Calculated properties

Calculations on hexagonal Ru3YB2 (P6/mmm, no. 191) with r2SCAN with the coupling to phonons yield a linear specific heat coefficient at the r2SCAN level of 13.65 mJ/(mol K²). Experiment gives it a Sommerfeld coefficient of 14.88 mJ/(mol K²) (at a low temperature, from the heat capacity, on a polycrystal).
Calculations on hexagonal LaSi2 (P6/mmm, no. 191) with r2SCAN with the coupling to phonons yield a linear specific heat coefficient at the r2SCAN level of 10.48 mJ/(mol K²). In the lab, LaSi2 (ThSi2 type, I41/amd) shows a Sommerfeld coefficient of 6 mJ/(mol K²) (polycrystal).
With r2SCAN with the coupling to phonons, we obtain for C15 Rh2La a linear specific heat coefficient at the r2SCAN level of 3.93 mJ/(mol K²). Measurements on it find a Sommerfeld coefficient of 6.39 mJ/(mol K²).